Calculated properties

We ran r2SCAN+rVV10 with HSE06 band edges on S-site F in monoclinic PtP2S6 (C2) (Wyckoff site 4c, atomic coordinates 0.24, -0.0, 0.76) and found that its ZPL energy for electron capture by the +1 charge state is 1.24 eV, its lattice relaxation energy for electron capture by the +1 charge state is 0.17 eV, its mean phonon energy of the q → q − 1 electron-capture transition with q = +1 is 40 meV, its Huang–Rhys factor (lower bound) for electron capture in the +1 charge state is 4.2, its classical nonradiative multiphonon (NMP) barrier for electron capture in charge state +1 is 1.71 eV and its emission peak energy for radiative electron capture in charge state +1 is 1.07 eV. We ran r2SCAN+D3(BJ) on monoclinic AuAg3 (010) (C2/m) (4.3 Å thick layer) and found that its surface energy per unit area is 1.41 J m-2. When trigonal ZrTaN (01-11) (P3m1) is calculated with RPBE, the ΔE_ads(CO) at the RPBE level is -2.34 eV. When monoclinic C7H6N2O5 (Cc) is calculated with r2SCAN+rVV10 shifted to the HSE06 gap, the long-wavelength refractive index is 1.82, the high-frequency relative permittivity is 3.30, the 589 nm refractive index is 1.89, the Δn (long-wavelength limit) is 0.324, the birefringence Δn at 589 nm is 0.384 and the constringence is 15. We ran r2SCAN + spin-orbit coupling on orthorhombic NbO2I (Pnma) (remark: The undoped crystal's own electrons and holes change the coefficient by 10 μV/K or more up to 10¹⁸ per cm³ at 900 K, and the second set's often at heavier doping and lower temperature too. Those values hang on the gap, and on giving electrons and holes the same relaxation time. r2SCAN usually makes a gap too narrow. HSE06 gives these bands a gap of 1.67 eV) and found that its intrinsic conductivity per unit relaxation time (σ/τ) at T = 600 K is 0.00016 ×10¹⁸ per Ω m s and its intrinsic conductivity per unit relaxation time (σ/τ) at T = 900 K is 0.011 ×10¹⁸ per Ω m s. When triclinic C6H14Cl5MoN2O2 (P-1) is calculated with r2SCAN+rVV10, the average volume per atom is 11.8 Å³/atom. Experiment gives it a volume of 12.09 Å³/atom (100 K, diffraction). We ran r2SCAN+rVV10 on the 119Sn Mössbauer spectrum of Ag2HgSnSe2S2 (Fmm2) and found that its tin isomer shift referenced to SnO2 or CaSnO3 is 1.58 mm/s, its QS(Sn) is -0.02 mm/s, its electric field gradient (EFG) V_zz at tin nuclei is 0.20 ×10²¹ V/m² and its Sn-site field-gradient asymmetry parameter is 0.48. When a neutral Sn vacancy (site 1 of 4) in monoclinic La3Co2Sn7 (P2/m) (24-atom simulation cell) is calculated with DFT (r2SCAN), the density of states N(E) averaged over approximately E_F ± 0.4 eV is 0.616 states/eV per atom. We ran hybrid DFT (HSE06) on monoclinic Y2MnScS6 (P2_1/c) and found that its calculated direct gap E_g^dir is 1.05 eV. When TlMnVCl6 (C2) is calculated with r2SCAN+U+rVV10, the mean combined spin moment of each Mn atom and the polarization it induces is 5 Bohr magnetons and the mean combined spin moment of each V atom and the polarization it induces is 2 Bohr magnetons. We ran DFT (r2SCAN) on SrIr2 (P63/mmc) and found that its real part ε_1 of the complex permittivity for 633 nm light is -5.5 and its imaginary part of the relative permittivity at 633 nm is 27. We ran r2SCAN+rVV10 on monoclinic ThZrBi (001) (C2/m) and found that its surface energy per unit area is 0.88 J m-2.